Calculated properties

[r2SCAN] CdGaIO6 [P-31c]: volume = 12.1 Å³/atom
[r2SCAN] CsCl-type ZrIr: volume = 17.9 Å³/atom [observed: volume 18.26 Å³/atom (diffraction)]
[PBE+D3] Ca3Ga3TaSi2O14 [P321]: volume = 12.4 Å³/atom [observed: volume 12.35 Å³/atom (diffraction)]
[HISS] In3Ga2P3As2 [Imm2], +1% equibiaxial strain in (001): volume = 24.3 Å³/atom
[PBEsol] AgSO4 [P-1], -3% equibiaxial strain in (010): volume = 13.6 Å³/atom
[r2SCAN] SrMg6In2 [P4/mmm]: volume = 25.8 Å³/atom
[rVV10] MgTiZnGa [Pmmm]: volume = 16.5 Å³/atom
[r2SCANh] rhombohedral GeTe: volume = 28.1 Å³/atom [observed: GeTe (Fm-3m): volume 27.16 Å³/atom (diffraction)]
[r2SCAN] Ra4SrHf5O15 [R-3m]: volume = 14.8 Å³/atom
[r2SCAN] Nb2Mo4C5 [C2/m]: volume = 11.7 Å³/atom
[r2SCAN+rVV10] InGa3Sb4 [P-421m]: volume = 29.9 Å³/atom
[r2SCAN] Rh6GeAs3 [P-6m2]: volume = 16.3 Å³/atom
[r2SCAN] Pr4Y11S22 [C2/m]: volume = 24.1 Å³/atom
[r2SCAN] Na2Zn2AsP [P-4m2]: volume = 19.5 Å³/atom
[PET-OMat-S (machine-learned potential)] W4Al3 [I4/mmm]: volume = 15.7 Å³/atom
[PBEsol] Mg5Pd2Pt4Tl [P4/mmm]: volume = 15.8 Å³/atom
[r2SCAN] Rb2NiBr4Cl2 [I4/mmm]: volume = 29.3 Å³/atom
[r2SCAN] ZnTi2Se4 [Fd-3m]: volume = 21.9 Å³/atom
[r2SCAN] LiCuP2O6 [C2/c]: volume = 12.0 Å³/atom
[HISS] MnGaSn [I4mm]: volume = 20.4 Å³/atom
[r2SCAN+rVV10] RbBrCl [I4/mmm]: volume = 35.3 Å³/atom
[r2SCAN+rVV10] GaCrGeS5 [P-1]: volume = 20.8 Å³/atom
[r2SCAN] KAs3 [I4/mcm] (remark: doubtful: it relaxed to a cell whose proportions differ from the given one's by over 8%): volume = 34.2 Å³/atom
[PET-OMat-S (machine-learned potential)] LuTaSe4 [P2/c], -2% uniaxial strain along [010]: volume = 24.6 Å³/atom